Crystal & Space group & Case & Theory & Result & experiment \\
\hline
zincblende BAs & - & - & r²SCAN & G 137 GPa; Young's modulus 310 GPa & shear modulus = 128 GPa (zinc blende, single crystal, from measured elastic constants), Young's modulus = 388 GPa (cubic, single crystal) \\
CrNi6Si & P4/mmm & no spin & r²SCAN & G 93 GPa; Young's modulus 247 GPa & - \\
orthorhombic Rb$_2$CuVS$_4$ & F222, No. 22 & - & r²SCAN+rVV10 & G 10 GPa; Young's modulus 26 GPa & - \\
Ni7Ga8 & Pm-3m & - & r²SCAN & G 53 GPa; Young's modulus 144 GPa & - \\
tetragonal LaNiGa$_3$ & I4mm, No. 107 & - & r²SCAN & G 48.2 GPa; Young's modulus 123 GPa & - \\
tetragonal BaNiPdP$_2$ & P4/nmm, No. 129 & - & r²SCAN & G 34 GPa; Young's modulus 89 GPa & - \\
hexagonal V$_3$Mn$_3$B$_2$C & P$\bar{6}$2m, No. 189 & - & GGA-PBE & G 204.7 GPa & - \\
half-Heusler LuPtSb & F-43m & - & r²SCAN & G 56 GPa; Young's modulus 145 GPa & - \\
rock-salt NaBr & Fm-3m & - & GGA-PBE & G 11.3 GPa; Young's modulus 28 GPa & shear modulus = 11.6 GPa, Young's modulus = 29 GPa \\
LiSi2N3 & Cmc21 & - & r²SCAN & G 132 GPa; Young's modulus 314 GPa & - \\
2H-LiTaS$_2$ & - & - & r²SCAN+rVV10 & G 68 GPa; Young's modulus 165 GPa & - \\
ScMn3B2 & P6/mmm & - & r²SCAN & G 107 GPa; Young's modulus 260 GPa & - \\
GdB2C & Cmmm & - & r²SCAN & G 133 GPa; Young's modulus 317 GPa & - \\
CdI2-type HfS$_2$ & - & - & r²SCAN+rVV10 & G 27 GPa; Young's modulus 66 GPa & - \\
trigonal MgPd$_2$Al$_2$ & P$\bar{3}$m1, No. 164 & - & r²SCAN & G 50 GPa; Young's modulus 130 GPa & - \\
orthorhombic CuIrS$_2$ & Pnma, No. 62 & - & r²SCAN & G 42 GPa; Young's modulus 112 GPa & - \\
orthorhombic Lu$_2$Ni$_2$Ga & Immm, No. 71 & - & r²SCAN & G 44 GPa; Young's modulus 118 GPa & - \\
cubic Na$_3$SbSe$_4$ & - & - & r²SCAN+rVV10 & G 6.5 GPa; Young's modulus 18 GPa & - \\
hexagonal WRe$_2$OsN & P6$_3$mc, No. 186 & - & r²SCAN & G 227 GPa; Young's modulus 573 GPa & - \\
hexagonal TiVCu$_2$Sn$_2$ & P6$_3$/mmc, No. 194 & - & r²SCAN & G 60 GPa; Young's modulus 154 GPa & - \\
tetragonal MgCuGe & P4/nmm, No. 129 & - & GGA-PBE & G 33 GPa; Young's modulus 87 GPa & - \\
hexagonal ZrTiSe$_2$ & P$\bar{6}$m2, No. 187 & - & r²SCAN & G 80 GPa; Young's modulus 197 GPa & - \\
orthorhombic EuMgZn & Pnma, No. 62 & - & GGA-PBE & G 13 GPa; Young's modulus 34 GPa & - \\
rhombohedral Lu$_2$O$_3$ & R$\bar{3}$c, No. 167 & - & GGA-PBE & G 71 GPa; Young's modulus 183 GPa & Lu2O3 (Ia-3): Young's modulus = 200 GPa (ceramic); Lu2O3 (Mn2O3 type, Ia-3): shear modulus = 69.31 GPa (polycrystal, 293 K, 96% dense, resonance) \\
monoclinic MgV$_2$O$_6$ & C2/c, No. 15 & - & r²SCAN & G 33.7 GPa; Young's modulus 85 GPa & - \\
hexagonal MgZrS$_2$ & P6$_3$/mmc, No. 194 & treated as non-magnetic & r²SCAN & G 70 GPa; Young's modulus 173 GPa & - \\
triclinic VReO$_6$ & P1, No. 1 & - & r²SCAN+rVV10 & G 48.1 GPa & - \\
Ni3 Sm1 Sn2 & P6/mmm & - & GGA-PBE & G 35.1 GPa; Young's modulus 95 GPa & - \\
elpasolite-type Rb$_2$NaAlF$_6$ & - & - & r²SCAN & G 29.9 GPa; Young's modulus 74.8 GPa & - \\
hexagonal PrPt$_5$ & P6/mmm, No. 191 & - & GGA-PBE & G 73.5 GPa; Young's modulus 194 GPa & - \\
monoclinic CsAgS$_3$ & C2/c, No. 15 & - & r²SCAN+rVV10 & G 9 GPa; Young's modulus 23 GPa & - \\
BeCl2 & I-42d & - & r²SCAN+U & G 15.6 GPa; Young's modulus 36.4 GPa & - \\